{"compound": "β-Sn", "space_group": "I41/amd", "system": "at 1 GPa", "method": "DFT-PBEsol", "V/N [Å³/atom]": 26.4, "measured": "Sn (I41/amd) at ambient pressure: volume = 27.05 Å³/atom (diffraction)"}
{"compound": "Li2PdGa", "space_group": "F-43m", "method": "DFT-PBEsol", "V/N [Å³/atom]": 13.6}
{"compound": "ordered Cs0.25Rb0.75I", "space_group": "Pm-3m", "method": "DFT-PBEsol", "V/N [Å³/atom]": 50.7}
{"compound": "Rb3Cl2F3", "space_group": "P4/mmm", "method": "DFT-r2SCAN", "V/N [Å³/atom]": 24.4}
{"compound": "CaGeN2", "space_group": "R-3m", "method": "DFT-r2SCAN", "V/N [Å³/atom]": 17.8}
{"compound": "LiNi2Si", "space_group": "Fm-3m", "method": "DFT-r2SCAN", "V/N [Å³/atom]": 10.3}
{"compound": "NpPdPb", "space_group": "P63/mmc", "method": "DFT-PBE", "V/N [Å³/atom]": 22.0}
{"compound": "RbK2Bi", "space_group": "Fm-3m", "method": "r²SCAN+rVV10", "V/N [Å³/atom]": 39.7}
{"compound": "vacancy-ordered double perovskite cesium hexachlorotungstate(IV)", "method": "DFT-PBEsol", "V/N [Å³/atom]": 28.9, "measured": "volume = 29.87 Å³/atom (293 K, diffraction)"}
{"compound": "CsRa2Br5", "space_group": "I4/mcm", "method": "r²SCAN+rVV10", "V/N [Å³/atom]": 38.2}
{"compound": "ordered Ti0.5Hf0.5C", "space_group": "P4/mmm", "method": "PET-OMAD-S (machine-learned potential)", "V/N [Å³/atom]": 11.2}
{"compound": "alpha-quartz silica", "method": "revPBE+D3(BJ)", "V/N [Å³/atom]": 12.3, "measured": "volume = 12.54 Å³/atom (diffraction)"}
{"compound": "kotulskite (PdTe)", "space_group": "P63/mmc", "system": "at 3 GPa", "method": "rev-vdW-DF2", "V/N [Å³/atom]": 21.7, "measured": "PdTe (P63/mmc) at ambient pressure: volume = 21.17 Å³/atom (diffraction)"}
{"compound": "CaNi4B4", "space_group": "P42/nmc", "method": "DFT-r2SCAN", "V/N [Å³/atom]": 9.8}
{"compound": "V3S4", "space_group": "C2/m", "method": "DFT-r2SCAN", "V/N [Å³/atom]": 16.6, "measured": "volume = 15.62 Å³/atom (diffraction)"}
{"compound": "bcc chromium", "method": "DFT-PBEsol", "V/N [Å³/atom]": 11.1, "measured": "volume = 11.99 Å³/atom (diffraction)"}
{"compound": "Be (beryllium)", "space_group": "P63/mmc", "system": "uniaxial [0001] strain of +2.4%", "method": "DFT-r2SCAN", "V/N [Å³/atom]": 8.1, "measured": "unstrained Be (P63/mmc): volume = 8.11 Å³/atom (diffraction)"}
{"compound": "PbTiN2", "space_group": "R-3m", "method": "DFT-PBEsol", "V/N [Å³/atom]": 12.8}
{"compound": "IrSn", "space_group": "Pm-3m", "method": "DFT-PBE", "V/N [Å³/atom]": 17.8, "measured": "IrSn (P63/mmc): volume = 19.05 Å³/atom (diffraction)"}
{"compound": "BaYAgS3", "space_group": "C2/m", "method": "r²SCAN+rVV10", "V/N [Å³/atom]": 24.4}
{"compound": "KNbO3 (potassium niobate)", "space_group": "Amm2", "method": "r²SCAN+rVV10", "V/N [Å³/atom]": 12.9, "measured": "volume = 12.94 Å³/atom (diffraction)"}
{"compound": "CdV2O4", "space_group": "I41/a", "method": "DFT-HSE06", "V/N [Å³/atom]": 11.7, "measured": "CdV2O4 (Fd-3m): volume = 11.74 Å³/atom (diffraction)"}
{"compound": "SrAuH", "space_group": "P4/nmm", "method": "DFT-r2SCAN", "V/N [Å³/atom]": 20.4}
{"compound": "LaYI3", "space_group": "C2/m", "method": "r²SCAN+rVV10", "V/N [Å³/atom]": 39.0}